With r²SCAN, we obtain for Fe3 Ni2 (space group Immm) a total magnetic moment per atom of 2.02 Bohr magnetons per atom. Measurements on Fe0.6Ni0.4 (alloy, Fm-3m) find a saturation moment per atom of 1.8 μB (experimental value quoted from Swartzendruber et al.).
With r²SCAN, we obtain for a (110) slab of Cd1 Ru1 Y4 (space group F$\bar{4}$3m) a surface energy per unit area of 1.14 J/m^2.
With r²SCAN, we obtain for a Nb$_3$In/Ge(001) stack an interfacial energy σ of 0.40 J/m^2.
Calculations on Cs2 Cu2 Te4 Zr1 (space group C222) with r2SCAN+rVV10 shifted to the HSE06 gap yield a refractive index at 589 nm for light polarized along a of 2.99, an index of refraction along b at a wavelength of 589 nm of 2.77 and a RI at 589 nm (along c) of 2.97.
Calculations on LaMn2Si2 (space group I4/mmm) with GGA-PBEsol yield an electrical resistivity along the a axis at room temperature of 260 micro-ohm cm and a resistivity ρ$_c$ at room temperature of 300 micro-ohm cm.
With r²SCAN, we obtain for Mg2NiAg (space group P4/mmm) an interband ε$_2$ at 3 eV of 7.5 and an interband ε$_2$ at 5 eV of 3.6.
With r²SCAN, we obtain for a (10$\bar{1}$0) slab of Al2 Ge2 Yb1 (space group P$\bar{3}$m1) (outermost layer half a plane of Yb, subsurface AlGe) a surface energy per unit area of 1.12 J/m^2.
Calculations on O1 Se3 Te1 (space group P1) with r2SCAN+rVV10 yield an elastic constant C$_{45}$ of -1.0 GPa, an elastic constant C$_{46}$ of 2.6 GPa and an elastic constant C$_{56}$ of -5.8 GPa.
Calculations on Ag1 S5 Sb3 (space group C2/m) with HSE yield a calculated smallest direct band-gap energy E$_g$,dir of 0.71 eV, a calculated band-gap energy (incl. SOC) of 0.61 eV and a calculated lowest direct bandgap including spin-orbit interaction of 0.63 eV.
Calculations on amorphous La44Ta25Si21Hf10 oxide with r2SCAN+rVV10 (remark: a learned potential made the glass) yield a mass density ρ$_m$ of 6.29 g/cm3.
Calculations on Al1 C2 Ga1 Hf4 (space group P$\bar{6}$m2) with r²SCAN yield a reflection dip wavelength λ$_{dip}$ of 480 nm and a reflectance at the dip of 40 %.
With r²SCAN, we obtain for Al1 Cr1 Ir2 (space group P4/mmm) a minimum Ir–Al interatomic distance of 2.58 Å and a minimum Ir–Cr interatomic distance of 2.66 Å.
With r²SCAN, we obtain for BaPt3In4 (space group P4/mmm) a lightness (L*) of 79, an a* value of 4, a CIE b* of 5 and a C*$_{ab}$ of 6.
Calculations on Co2 Fe3 Mn3 Ni4 (space group P2/m) (in the Mn$_3$Fe$_3$Pt$_2$Ni$_4$ lattice) with GGA-PBEsol yield an average nearest-neighbor distance ⟨d$_{NN}$⟩ of 2.525 Å and a ⟨d$_{NN}$⟩ (Co site, 12-fold coordination) of 2.581 Å.
Calculations on a Ti$_3$AlC$_2$/AlSb(001) stack with r²SCAN yield an interfacial energy σ of 0.97 J/m^2.
Calculations on C$_6$H$_8$CaO$_7$ (space group C2/m) with r2SCAN+rVV10 yield an energy above the ground-state hull of 164 meV per atom, a cohesive energy E$_c$ of 4.95 eV atom⁻¹ and a crystallographic density D$_x$ of 1.85 g/cm3.
Calculations on Ir1 Pd2 Sn3 Y3 (space group P$\bar{6}$2m) with r²SCAN yield an unscreened intraband plasma energy of 3.41 eV, a lowest unscreened intraband plasma energy over electric-field directions of 2.99 eV, a lowest plasmon excitation energy of 14.42 eV, a solar absorptance α$_s$ (opaque) of 52 %, a daylight transmission at 10 nm thickness of 26 % and a width of the hyperbolic region of 0.00 eV.
Calculations on electrons in Bi2ZnTiO6 (space group Cm) with r2SCAN + SOC yield a maximum power factor divided by relaxation time at room temperature of 5.5 ×10¹⁰ W/(m K² s), a maximum power factor divided by relaxation time at 600 K of 15 ×10¹⁰ W/(m K² s) and a maximum power factor divided by relaxation time at 900 K of 24 ×10¹⁰ W/(m K² s).
Calculations on Tl2PdI2Br4 (space group C2/m) with r2SCAN+rVV10 shifted to the HSE06 gap yield a calculated absorption onset relative to the band gap of 0.54 eV, a direct optical absorption onset E$_{onset}$ at 10 μm⁻¹ of 1.43 eV, a coefficient of direct absorption for 589 nm light of 66 per μm and an ideal solar cell efficiency η (thickness L = 0.5 μm, direct absorption) of 14.9 %.
With r²SCAN, we obtain for Cd7 Hg8 S8 Tc1 Te8 (space group P1) a crystallographic density D$_x$ of 6.48 g/cm3, an E$_{hull}$ (compound itself excluded from the hull) of 157 meV per atom, a cohesive energy E$_c$ of 2.19 eV atom⁻¹ and an electronic density of states at the Fermi level N(E$_F$) of 0.00 per eV per atom.
Calculations on a vacancy–Al defect pair (Va$_{O}$–Al$_{Zr}$) in ordered Hf$_{0.5}$Zr$_{0.5}$O$_2$ (space group Pc) (alloy with ordered site occupancy) with HSE yield a double donor level (+2/+1) above E$_v$ of 0.68 eV, a double donor level (+2/+1) below E$_c$ of 4.90 eV, a donor level (+1/0) above E$_v$ of 4.11 eV, a donor level (+1/0) below E$_c$ of 1.47 eV, an acceptor level (0/-1) above E$_v$ of 4.35 eV and an acceptor level (0/-1) below E$_c$ of 1.23 eV.
Calculations on NaMo2O2Cl6 (space group C2/m) with r2SCAN+U+rVV10 yield a Bader volume averaged over Na sites of 10.0 Å³, a Bader volume averaged over Mo sites of 11.3 Å³, a Bader volume averaged over O sites of 13.7 Å³ and a Bader volume averaged over Cl sites of 28.7 Å³.
Calculations on Cd1 Cu2 S1 Se3 Si1 (space group Cm) with r²SCAN yield a clamped-ion dielectric permittivity ε(∞) of 7.99, a wavenumber of the lowest optical phonon at the Γ point of 50 cm^-1, a maximum zone-center phonon frequency with LO-TO splitting of 482 cm^-1 and a polar coupling factor 1/ε(∞) − 1/ε(0) of 0.0321.
Calculations on Co3 Cr2 Sn2 (space group R3m) (biaxially strained by +2% in the (0001) plane) with GGA-PBEsol yield a lattice strain perpendicular to the (0001) planes of -1.470 %.